| crystal | space group | system | theory | remark | formation enthalpy [eV/atom] | experiment |
|---|---|---|---|---|---|---|
| Na3Bi2InS6 | C2/m | - | DFT (r2SCAN) | - | -0.94 | - |
| LaPtAuIn | R3m | - | AM05 | - | -0.74 | - |
| NaAg2PS4 | I-42m | - | DFT-PBEsol | - | -0.44 | - |
| In6GaAs2PSb4 | Cm | - | DFT-PBEsol | - | -0.10 | - |
| CrMo4Ni | P3m1 | - | BEEF-vdW | doubtful: it includes the strain energy of another functional's geometry | 0.40 | - |
| LaZnSn2Si | I4mm | - | r²SCAN+SOC | - | -0.27 | - |
| B4AlP3As2 | Imm2 | - | MS0 | - | -0.32 | - |
| Nb7Sb8Te6 | Im-3m | - | DFT (r2SCAN) | - | -0.33 | - |
| Sr7O(BO3)4 | C2/c | - | DFT (r2SCAN) | - | -3.04 | - |
| Ca8Rh3Pd2 | Cmmm | - | DFT (r2SCAN) | - | -0.39 | - |
| CaPt3P2F2 | P1 | - | DFT (r2SCAN) | - | -1.55 | - |
| SrHgF4 | P4/mmm | - | BLYP | - | -3.14 | - |
| Ba2S | P-3m1 | - | DFT (r2SCAN) | - | -1.53 | - |
| Th3P4-type Nd3Te4 | - | - | r²SCAN+D3 | - | -1.71 | - |
| BiCu3S3 | P212121 | - | r²SCAN-L | - | -0.28 | formation enthalpy = -209.9 kJ/mol (powder, 298 K, EMF with solid electrolyte) |
| Ru4Ag2CuNi5 | Cm | Cm-ordered, unlike-pair fraction 44% | DFT (r2SCAN) | - | 0.37 | - |
| Sc12Ni6Te | Im-3 | - | DFT (r2SCAN) | - | -0.44 | - |
| NaAc(CN2)2 | I422 | - | DFT (r2SCAN) | - | -0.81 | - |
| RbNa2PmI6 | R3 | - | r²SCAN+rVV10 | - | -1.56 | - |
| ZrPt2Zn | P4/mmm | - | BEEF-vdW | - | -0.68 | - |
| SrLaCu4 | Pmmm | - | DFT (r2SCAN) | - | -0.10 | - |
| NH6PO4 | I-42d | - | r²SCAN+rVV10 | - | -1.29 | formation enthalpy = -1445.1 kJ/mol (single crystal, 298.15 K, relative to white phosphorus) |
| Rb2TlNpBr6 | P21/c | - | r²SCAN+rVV10 | - | -1.76 | - |
| pyrochlore yttrium dititanate | - | - | DFT (r2SCAN) | - | -3.64 | formation enthalpy = -3870 kJ/mol (powder, 298.15 K, oxide melt solution calorimetry) |
| Hf2HgN | P63/mmc | - | DFT-PBEsol | - | -1.11 | - |
| YCu3Ni4O12 | Im-3 | - | DFT (r2SCAN) | - | -1.30 | - |
| Lu5YO9 | P31m | - | DFT (LDA) | doubtful: it includes the strain energy of another functional's geometry | -3.83 | - |
| Ca2PtAl3 | R-3m | - | DFT (r2SCAN) | - | -0.68 | - |
| VWSe2Te2 | P3m1 | - | MS-PBEl | doubtful: it includes the strain energy of another functional's geometry | -0.39 | - |
| RhPd8Pt2 | C2/m | - | DFT (r2SCAN) | - | 0.01 | - |
| Ga4PAs2Sb | P-42m | - | PET-OMAD-S (machine-learned potential) | - | -0.26 | - |
| Mg13Al2O16 | R-3m | - | DFT (r2SCAN) | - | -3.01 | - |